With r2SCAN, we obtain for LaAu7Ga5 (Imm2) a maximum ρλ over the transport axes of 31.4 ×10⁻¹⁶ Ω m².
Calculations on trigonal ZrTeSe (P3m1, trigonal) with HSE06 yield a computed smallest direct gap of 0.99 eV, a computed Eg (with SOC) of 0.00 eV, a ρ of 5.38 g/cm3 and a decomposition energy (negative if stable) of 2 meV atom⁻¹.
With HISS, we obtain for monoclinic Na2YBiTe3Se (Pm, monoclinic) (ε_biax = -1% in the (010) plane) a computed VBM–CBM gap of 2.30 eV.
With vdW-DF2, we obtain for K2SeCl4 (I4/mmm) an atomic volume of 30.7 A^3/atom.
With r2SCAN, we obtain for monoclinic MgPd6Sb2 (C2/m, monoclinic) a real part of the dielectric constant at a wavelength of 633 nm of -5.0 and an Im(ε) at 633 nm of 11.
With HSE06, we obtain for K4Fe3F12 (C2/m) an optical dielectric constant of 2.26, an index of refraction (n) of 1.50, a birefringence Δn of 0.020, a reflectivity below the band gap of 0.040 and an electronic polarizability αe of 18.8 Å³ per formula unit.
With r2SCAN+U, we obtain for Bi2FeGaO6 (P1) a largest atom-resolved magnetic moment of 3.77 Bohr magnetons, a μ_0M_s of 0.00 T and an energy change from FM to the most stable non-FM ordering of -78 meV per magnetic atom.
With r2SCAN+rVV10, we obtain for monoclinic Li2Tl2PaSe4 (C2/m, monoclinic) a net magnetization of 0.00 Bohr magnetons per atom.
With r2SCAN, we obtain for rhombohedral CuGeAsS (R3m, rhombohedral) an averaged Cu self-IFC of 71 N/m, an averaged Ge self-IFC of 200 N/m, an averaged As self-IFC of 168 N/m and an averaged S self-IFC of 154 N/m.
Calculations on rhombohedral YNiAl4Sn2 (R-3m, rhombohedral) with HSE06 yield a formation energy of -0.40 eV atom⁻¹.
With SevenNet-l3i5 (machine-learned potential), we obtain for monoclinic Ba2AgAuO4 (C2/m, monoclinic) an incompressibility of 68 GPa.
Calculations on cubic KBaAmWO6 (F-43m, cubic) with r2SCAN yield a K 3p electron count per atom (filled states) of 5.9, a DOS-weighted average of E − E_VBM over occupied K 3p states of -13.92 eV, a Ba 5p electron count per atom (filled states) of 5.9, a DOS-weighted average of E − E_VBM over occupied Ba 5p states of -13.20 eV, an Am 6d electron count per atom (filled states) of 1.2 and a DOS-weighted average of E − E_VBM over occupied Am 6d states of -4.57 eV.
With PBEsol, we obtain for tetragonal MgMo2Rh3 (P4/mmm, tetragonal) an elastic stiffness constant C33 of 271.8 GPa, an elastic stiffness constant C44 of 136.1 GPa, a direction-averaged Drude plasma frequency of 6.216 eV, an intraband plasma frequency ωp (E ∥ ab) of 6.564 eV, an intraband plasma frequency ωp (E ∥ c) of 5.453 eV and a mean ρ0 × λ over crystal directions of 7.755 10⁻¹⁶ Ω m².
With r2SCAN+rVV10, we obtain for the 121Sb Mössbauer spectrum of rhombohedral NaSn2Sb2 (R-3m, rhombohedral) a Sb Mössbauer shift δ (w.r.t. InSb) of -0.45 mm/s, a Sb Mössbauer quadrupole coupling constant e²qQ of 2.91 mm/s, an antimony electric field gradient (Vzz) of -6.65 ×10²¹ V/m² and a Sb quadrupolar asymmetry parameter ηQ of 0.00.
Calculations on amorphous Si22.3Sc9Y7.8O43.3N17.7 with r2SCAN (remark: a learned potential made the glass) yield a computed band gap Eg including band-tail states of 3.440 eV.
Calculations on h-BN with r2SCAN+rVV10 yield an atomic volume of 8.8 A^3/atom. Experimentally, it has a volume of 9.04 Å³/atom (diffraction).
With r2SCAN, we obtain for ScSe (P63/mmc) an interband ε2 at 3 eV of 2.4 and an interband ε2 at 5 eV of 7.4.
Calculations on tetragonal BaAl2S4 (I422, tetragonal) with r2SCAN+rVV10 yield an effective mass of holes in the a–b plane of 2.2 m_e and a mh* along c of 1.7 m_e.
With r2SCAN, we obtain for the (10-1) triclinic ordered Na0.5Li0.5LuN4O12 surface (P1, triclinic) a surface formation energy of 0.25 J/m².
Calculations on orthorhombic Zr6CoRh2 (Amm2, orthorhombic) with r2SCAN yield an ωp of 2.56 eV, a Fermi-surface rms average of vF of 2.48 ×10⁵ m/s, a ρλ of 20.4 ×10⁻¹⁶ Ω m², a lowest plasma frequency ωp of 1.69 eV, an ωp,max of 3.51 eV and a resistivity scaling figure of merit ρλ for the best axis of 12.1 ×10⁻¹⁶ Ω m².
With r2SCAN, we obtain for Ba2RhPtGa (P4/nmm) a R at λ = 450 nm of 39 %, a R at λ = 550 nm of 39 %, a R at λ = 633 nm of 37 % and a R at λ = 650 nm of 38 %.
Calculations on a S substitutional on F in monoclinic C15H13F (Cc, monoclinic) with r2SCAN+rVV10 with HSE06 band edges yield a (0/−1) thermodynamic transition level above the valence band edge of 2.42 eV and a (0/−1) thermodynamic transition level below the conduction band edge of 1.80 eV.
With HSE06, we obtain for rhombohedral Mg2SnTa2O9 (R-3c, rhombohedral) a formation energy of -2.62 eV atom⁻¹.
With LDA, we obtain for rhombohedral KAlS2 (R-3m, rhombohedral) a lowest Γ-point phonon frequency excluding acoustic modes (imaginary reported as negative) of 124.2 cm^-1.